Computed values

Within DFT-r2SCAN, CuCdAlS3 (Cm) is found to have a r2SCAN gap without the coupling of 1.08 eV.

Within DFT-r2SCAN, MoN2 (P6_3/mmc, #194) is found to have a r2SCAN gap without the coupling of 1.24 eV.

CsHfON (Pca2_1, #29) was studied in DFT-r2SCAN, where its r2SCAN gap without the coupling equals 3.70 eV.

Within DFT-r2SCAN, Hg2Zn2O2(SeO4)2·H2O (Pbcm, #57) is found to have a r2SCAN gap without the coupling of 2.18 eV.

Within DFT-r2SCAN, Rb2NaBP2 (C2/m, #12) is found to have a r2SCAN gap without the coupling of 2.13 eV.

Within DFT-r2SCAN, KSbS2 (C2/c, #15) is found to have a r2SCAN gap without the coupling of 1.75 eV. In experiments on it, the band gap is 1.67 eV (polycrystal, 300 K, database entry flagged as not calculated).

Al3BC3 (P6_3/mmc, #194) was studied in DFT-r2SCAN, where its r2SCAN gap without the coupling equals 2.14 eV.

Within DFT-r2SCAN, C12H6O3 (C2/c) is found to have a r2SCAN gap without the coupling of 3.17 eV.

Within DFT-r2SCAN, Li2MgSiS4 (Pmn2_1, #31) is found to have a r2SCAN gap without the coupling of 3.80 eV.

Within DFT-r2SCAN, MgSe2 (C2/m, #12) is found to have a r2SCAN gap without the coupling of 0.11 eV.

Within DFT-r2SCAN, C9H10ClN3O5Ru (P-1) is found to have a r2SCAN gap without the coupling of 2.74 eV.

Within DFT-r2SCAN, BaCa2CdCl8 (P2/m, #10) is found to have a r2SCAN gap without the coupling of 4.72 eV.

C8H24N4O20P4 (P-1) was studied in DFT-r2SCAN, where its r2SCAN gap without the coupling equals 5.65 eV.

C8H14ClGaN6S2 (P-1, #2) was studied in DFT-r2SCAN, where its r2SCAN gap without the coupling equals 1.62 eV.

Within DFT-r2SCAN, C7H5N3OS (P2_1/c, #14) is found to have a r2SCAN gap without the coupling of 2.62 eV.

Cs3ScV2O8 (P-3m1, #164) was studied in DFT-r2SCAN, where its r2SCAN gap without the coupling equals 3.54 eV.

Within DFT-r2SCAN, MgH4C4O6 (I222) is found to have a r2SCAN gap without the coupling of 4.95 eV.

NbCl4F (P-1, #2) was studied in DFT-r2SCAN, where its r2SCAN gap without the coupling equals 2.86 eV.

Mg2GaSbO6 (R3, #146) was studied in DFT-r2SCAN, where its r2SCAN gap without the coupling equals 3.44 eV.

Ra3In2MoO9 (P-3m1) was studied in DFT-r2SCAN, where its r2SCAN gap without the coupling equals 2.05 eV.

Li2U3O7(PO4)2 (I4_1/amd, #141) was studied in DFT-r2SCAN, where its r2SCAN gap without the coupling equals 2.69 eV.

Within DFT-r2SCAN, CeGe2O6 (C2/c, #15) is found to have a r2SCAN gap without the coupling of 2.31 eV.

Within DFT-r2SCAN, C4H8N2O3 (P2_1, #4) is found to have a r2SCAN gap without the coupling of 4.73 eV. Measurements on C4H8N2O3 (P21) find an optical gap of 4.95 eV (powder, 300 K, optical absorption onset).

Bi2Cu2O2TeS (P4mm, #99) was studied in DFT-r2SCAN, where its r2SCAN gap without the coupling equals 0.28 eV.

C5H12GaN (P2_1/c, #14) was studied in DFT-r2SCAN, where its r2SCAN gap without the coupling equals 5.17 eV.

Within DFT-r2SCAN, Rb2HgZn2Se4 (C2/m, #12) is found to have a r2SCAN gap without the coupling of 1.17 eV.

Within DFT-r2SCAN, CuInHfTe2Se (Cmcm, #63) is found to have a r2SCAN gap without the coupling of 0.19 eV.

K3TcO5 (P3_121, #152) was studied in DFT-r2SCAN, where its r2SCAN gap without the coupling equals 2.35 eV.

Within DFT-r2SCAN, Ba4N2HI (R-3m, #166) is found to have a r2SCAN gap without the coupling of 1.32 eV.

jadarite (NaLiHSiB3O8) was studied in DFT-r2SCAN, where its r2SCAN gap without the coupling equals 6.02 eV.

RbSnICl2 (P2_1/m, #11) was studied in DFT-r2SCAN, where its r2SCAN gap without the coupling equals 2.39 eV.

Ba3Si3ON5Cl (Cc, #9) was studied in DFT-r2SCAN, where its r2SCAN gap without the coupling equals 2.01 eV.